r²SCAN run on tetragonal As1 Sc5 Si2 (space group I4/mcm, No. 140) finished: interstitial electron count per f.u. = 0.22
r²SCAN run on Ti3RuS6 (space group R-3) finished: net magnetic moment μ = 0.00 Bohr magnetons per atom
r²SCAN run on NaGa2VO6 (space group C2/c) finished: Ga quadrupolar coupling constant CQ (absolute value) = 20.5 MHz, frequency of the uppermost Ga NQR line = 10.5 MHz, electric field gradient Vzz at V = -3.13 ×10²¹ V/m², V quadrupolar asymmetry parameter ηQ = 0.01, V quadrupolar coupling constant CQ (absolute value) = 3.94 MHz, frequency of the uppermost V NQR line = 0.844 MHz
LDA run on tetragonal Ag1 Hf2 (space group I4/mmm, No. 139) finished: electronic DOS in a window of about ±0.2 eV centered on the Fermi energy = 0.441 states/eV per atom, average Fermi velocity = 4.564 10⁵ m/s
r2SCAN with HSE06 band edges run on trigonal Ag25 Bi3 O18 (space group P3̄, No. 147), vacant oxygen site (Va_{O}), 6g site (0.08, 0.17, 0.7), chemical potentials set by the decomposition products (remark: further charges may be stable; From another starting structure this defect rearranged the whole cell, so a lower form exists, its energies are upper limits, and its levels may be wrong) finished: formation energy E_f of the defect with charge 0 for a Fermi level at the top of the valence band = 0.68 eV
HSE06 with spin–orbit coupling run on L12 ZrPt₃, hole carriers finished: peak τ-scaled power factor σS²/τ at 300 K = 0.77 ×10¹⁰ W/(m K² s), peak τ-scaled power factor σS²/τ at 600 K = 0.39 ×10¹⁰ W/(m K² s), peak τ-scaled power factor σS²/τ at 900 K = 0.95 ×10¹⁰ W/(m K² s)
r²SCAN run on SrAg9Al2 (space group I41/amd) finished: ρλ figure of merit along the worst transport axis = 20.3 ×10⁻¹⁶ Ω m²
r2SCANh run on cubic beryllium carbide (Be₂C) (space group Fm3̄m, No. 225) finished: computed band gap Eg = 2.04 eV
r2SCAN+rVV10 run on monoclinic C₁₀H₁₈F₆N₄Si (space group P2₁/c, No. 14) finished: N 2p electron count per atom (filled states) = 3.1, normalized first moment of the occupied N 2p projected density of states about the VBM = -5.63 eV, H 1s electron count per atom (filled states) = 0.7, normalized first moment of the occupied H 1s projected density of states about the VBM = -5.51 eV, Si 3p electron count per atom (filled states) = 0.6, normalized first moment of the occupied Si 3p projected density of states about the VBM = -5.07 eV
r²SCAN run on orthorhombic ordered CrAs₀.₅P₀.₅ (space group Pmmn, No. 59) finished: fractional change in magnetic moment per fractional change in volume = 0.86, B = 104 GPa
r²SCAN run on hexagonal Ga1 Sn1 Sr1 (space group P6₃/mmc, No. 194) finished: volume = 28.4 Å³/atom; vs experiment: volume 27.91 Å³/atom (diffraction)
HSEsol run on (112̄0)-oriented trigonal Al1 H1 Si1 Sr1 surface (space group P3m1, No. 156), 8.4 Å thick film finished: computed band gap Eg = 1.12 eV; vs experiment: bulk Al1 H1 Si1 Sr1 (P3m1): optical gap 0.63 eV (at an unstated temperature, by optical absorption)
r2SCAN+rVV10 shifted to the HSE06 gap run on Sr2TeS (space group P63/mmc) finished: no(589 nm) = 2.36, refractive index nc at 589 nm = 2.37
LDA run on triclinic S1 Se2 Sn3 Te3 (space group P1, No. 1) finished: volume = 26.7 Å³/atom
HSE06 run on tetragonal Cu4 Mn1 Se4 (space group I4̄2m, No. 121) finished: computed band gap Eg = 0.00 eV
HSE06 run on tetragonal Ge1 Hf2 O6 (space group I4₁/a, No. 88) finished: computed direct band gap = 6.21 eV, computed band gap with SOC = 6.18 eV
r²SCAN run on tetragonal Al1 Pd5 Sb1 (space group P4/mmm, No. 123) finished: mean interband ε″ (800–2500 nm) = 46
GGA-PBEsol run on orthorhombic Ge1 Ti1 V1 (space group Pmm2, No. 25) finished: electronic DOS in a window of about ±0.2 eV centered on the Fermi energy = 0.707 states/eV per atom, G_Hill = 45.78 GPa, E_VRH = 125.4 GPa, direction-averaged ρλ = 14.31 10⁻¹⁶ Ω m², Poisson's ratio (Hill) = 0.369, polycrystalline longitudinal sound velocity = 5.836 km/s
r²SCAN run on tetragonal Pt1 Zr4 (space group I4/m, No. 87) finished: optical reflectivity R at 450 nm = 56 %, optical reflectivity R at 550 nm = 58 %, optical reflectivity R at 633 nm = 62 %, optical reflectivity R at 650 nm = 63 %
r2SCAN+rVV10 run on CaS(100)/Cu₂CdSnS₄(001) finished: ideal work of separation = 0.705 J m-2, smallest cross-interface atomic separation = 2.29 angstrom, interface dipole barrier = -0.842 eV
r²SCAN run on Sc4CoPt3 (space group Pmmm) finished: g(EF) = 0.31 per eV per atom
r²SCAN run on monoclinic B2 Li3 O6 Sc1 (space group P2₁/c, No. 14) finished: wavenumber of the most intense infrared band = 1258 cm^-1, integrated intensity of the strongest infrared absorption band = 2403 km/mol, sum of infrared (IR) band intensities = 10345 km/mol, maximum polar-mode LO frequency ωLO = 1413 cm^-1
r²SCAN run on Al4GeS4 (space group Pa-3), neutral S vacancy, site 24d at 0.09 0.75 0.16, S-rich finished: energy of formation = 3.67 eV
r²SCAN run on hexagonal Ge3 Hf3 V2 (space group P6₃/mcm, No. 193), tantalum-for-hafnium substitution (Ta_{Hf}), 1 of 12 replaced finished: unit-cell edge length a = 7.696 angstrom, cell parameter along the c axis = 5.186 angstrom, average nearest-neighbor distance at the 5-coordinate dopant site = 2.689 angstrom, relative change in volume per atom = -0.764 %
HSE06 run on tetragonal Hf1 La1 Rh2 (space group P4/mmm, No. 123) finished: computed band gap Eg = 0.00 eV
r2SCAN+rVV10 run on Cs2SrCu2Cl6 (space group C2/m) finished: computed band gap Eg = 2.84 eV
MS0 run on cubic perovskite KTO, iridium-for-tantalum substitution (Ir_{Ta}), 1 of 7 replaced finished: net μ_spin per cell = 2 μ_B, largest atomic spin magnetic moment = 1.046 μ_B
r²SCAN run on Sc2MgHfRh4 (space group R-3m) finished: real permittivity ε′ at 633 nm = -5.0, imaginary part of the dielectric function at 633 nm = 12
r2SCAN+rVV10 run on (110)-oriented monoclinic KB₅O₇(OH)₂·H₂O surface (space group P2₁/c, No. 14), H termination above BO finished: specific surface energy = 0.43 J m-2
r²SCAN run on Sc4IrZn2Ga (space group R-3m) finished: incompressibility = 103 GPa
r²SCAN run on trigonal Co1 Ni2 Ti3 (space group P3̄m1, No. 164) finished: plasma energy = 3.01 eV, rms band velocity at the Fermi level = 2.14 ×10⁵ m/s, bulk resistivity × electron mean free path = 13.1 ×10⁻¹⁶ Ω m², smallest intraband plasma frequency = 2.60 eV, largest principal plasma frequency = 3.19 eV, resistivity–mean free path product along the best axis = 11.8 ×10⁻¹⁶ Ω m²
LAK run on spinel-type dilithium molybdate finished: computed band gap Eg = 4.37 eV